Calculated properties

crystal, symmetry, method, remark, estimated Ce³⁺ 5d→4f emission energy [eV]
Ba1 O8 P2 Si1, No. 12, "an estimate of Ce³⁺'s light (r2SCAN+U ΔSCF and a learned potential's force constants, scaled to measurement)", -, 4.02
Ba3Si2O5Br4, P4212, "an estimate of Ce³⁺'s light (PBEsol ΔSCF and a learned potential's force constants, scaled to measurement)", in a strongly distorted host, 3.59
calcium ferrite-type CaAl2O4, No. 62, "an estimate of Ce³⁺'s light (r2SCAN+U ΔSCF and a learned potential's force constants, scaled to measurement)", -, 2.29
NaAcSe2, R-3m, "an estimate of Ce³⁺'s light (PBEsol ΔSCF and a learned potential's force constants, scaled to measurement)", -, 2.82
Ba2Ca2MgSi2N6, C2/c, "an estimate of Ce³⁺'s light (r2SCAN+U ΔSCF and a learned potential's force constants, scaled to measurement)", -, 1.36